Simulation summary

r2SCAN+rVV10 predicts that Rb$_{2}$Sb$_{3}$Te$_{6}$ in C2/m has a mass density of 5.08 g/cc, a decomposition energy ΔE$_{d}$ (compound minus competing phases) of 36 meV/atom, a crystal binding energy relative to isolated atoms of 2.70 eV atom⁻¹ and a density of states at the Fermi level of 0.49 per eV per atom.
r²SCAN predicts that Sc4NBr3Cl2 in C2/m has a formation energy from the elements of -1.91 eV atom⁻¹.
r²SCAN gives the (11-20) TiSrSb$_{2}$ surface in R-3m (8.2 Å film) an average nearest-neighbor distance of 2.850 Å, a z$_{max}$ − z$_{min}$ of the slab's atomic positions of 6.700 Å and a shortest interatomic distance of 2.658 Å.
r²SCAN predicts that NaCu4Sb2 in R-3m has a Cu 3d orbital occupancy per atom of 9.8, a normalized first moment of the occupied Cu 3d projected density of states about E$_{F}$ of -3.20 eV, a Sb 5s orbital occupancy per atom of 1.7, a normalized first moment of the occupied Sb 5s projected density of states about E$_{F}$ of -9.73 eV, a Sb 5p orbital occupancy per atom of 4.1 and a normalized first moment of the occupied Sb 5p projected density of states about E$_{F}$ of -3.24 eV.
r²SCAN predicts that SnScCuS$_{3}$ in P2$_{1}$/m has a theoretical volume deformation potential of the minimum direct band gap of 0.43 eV and a bulk modulus of 48.9 GPa.
r2SCAN+rVV10 predicts that a film of Ta$_{4}$AlC$_{3}$(0001) on La$_{2}$SiO$_{5}$(010) (remark: this method failed a lab check: work of separation) has an interfacial work of separation of 1.17 J/m².
Experiment gives unstrained PbS (Fm-3m) a volume of 25.98 Å³/atom (200 K, diffraction). rVV10 gives galena (lead sulfide) (-1.5% uniaxial strain along [110]) a volume per atom of 27.2 Å3/atom.
r²SCAN gives Pd$_{2}$BaO$_{4}$ in I4$_{1}$/a a bulk elastic modulus of 98 GPa.